DFT results

* MgCdSi2P4 (space group I-4), +2.4% biaxial strain in the (001) plane: r2SCAN volume per atom 21.3 Å³/atom
* Cd0.514Hg0.486Te (space group F-43m, cubic), random solid solution: r²SCAN+rVV10 volume per atom 34.7 Å³/atom
* hcp copper: LDA volume per atom 10.9 Å³/atom [measured: Cu (Fm-3m): volume = 11.81 Å³/atom (diffraction)]
* Bi2CmTiNbO9 (space group P2_1, monoclinic): r2SCAN volume per atom 13.3 Å³/atom